First-principles data

Be3ZnSe3Te in Pm | PBEsol | lowest zone-centre optic mode frequency (negative when imaginary): 53.54 cm-1 | mean high-frequency relative permittivity: 6.925 | direction-averaged n(0): 2.631
BaSrPF in P4/nmm | PBEsol | lowest zone-centre optic mode frequency (negative when imaginary): 30.71 cm-1 | mean high-frequency relative permittivity: 6.253 | direction-averaged n(0): 2.501
GaAl3As4 in P-43m, +3% isotropic strain within the (001) plane | r²SCAN | lowest zone-centre optic mode frequency (negative when imaginary): 99.99 cm-1 | lattice thermal conductivity (κxx + κyy + κzz)/3 at 300 K: 41.77 W/(m·K) | in-plane (⊥ c) lattice thermal conductivity at 300 K: 42.26 W/(m·K) | lattice contribution to the c-axis thermal conductivity at 300 K: 40.78 W/(m·K) | direction-averaged lattice contribution to the thermal conductivity at 300 K with every element isotopically pure: 42.50 W/(m·K)
Sn5Si3 in Cm | PET-OMAD-S (machine-learned potential) | lowest zone-centre optic mode frequency (negative when imaginary): 33.41 cm-1
Pb5SeTe4 in R-3m | PBEsol | lowest zone-centre optic mode frequency (negative when imaginary): 32.24 cm-1
AgPtCu in P4/nmm, on the lattice of CoPtCu | PBEsol | lowest zone-centre optic mode frequency (negative when imaginary): 85.07 cm-1
Ti3Pt in Pm-3n, +1.5% shear strain between [001] and [110] | PET-OMat-S (machine-learned potential) | lowest zone-centre optic mode frequency (negative when imaginary): 112.2 cm-1
ZrSe in P4/nmm, lattice fixed to that of ZrS | PBEsol | lowest zone-centre optic mode frequency (negative when imaginary): -53.78 cm-1
CuPN2 in I-42d, +1.5% uniaxial strain along [110] | r²SCAN | lowest zone-centre optic mode frequency (negative when imaginary): 113.7 cm-1 | lattice thermal conductivity (κxx + κyy + κzz)/3 at 300 K: 13.59 W/(m·K) | in-plane (⊥ c) lattice thermal conductivity at 300 K: 13.00 W/(m·K) | lattice contribution to the c-axis thermal conductivity at 300 K: 14.76 W/(m·K) | direction-averaged lattice contribution to the thermal conductivity at 300 K with every element isotopically pure: 13.63 W/(m·K)
Ni7Ge in Fm-3m | r²SCAN | lowest zone-centre optic mode frequency (negative when imaginary): 133.5 cm-1
LiInS2 in R3m | PET-OMat-S (machine-learned potential) | lowest zone-centre optic mode frequency (negative when imaginary): 60.95 cm-1 | lattice thermal conductivity (κxx + κyy + κzz)/3 at 300 K: 10.34 W/(m·K) | in-plane (⊥ c) lattice thermal conductivity at 300 K: 13.84 W/(m·K) | lattice contribution to the c-axis thermal conductivity at 300 K: 3.325 W/(m·K) | direction-averaged lattice contribution to the thermal conductivity at 300 K with every element isotopically pure: 10.45 W/(m·K); vs experimental value: LiInS2 (Pna21): thermal conductivity 0.076 W/(cm K), thermal conductivity 7.6 W/(m K) (along c, 300 K)
Ca2YS3 in P-3m1, uniaxially strained by +1.5% along [0001] | PBEsol | lowest zone-centre optic mode frequency (negative when imaginary): 118.2 cm-1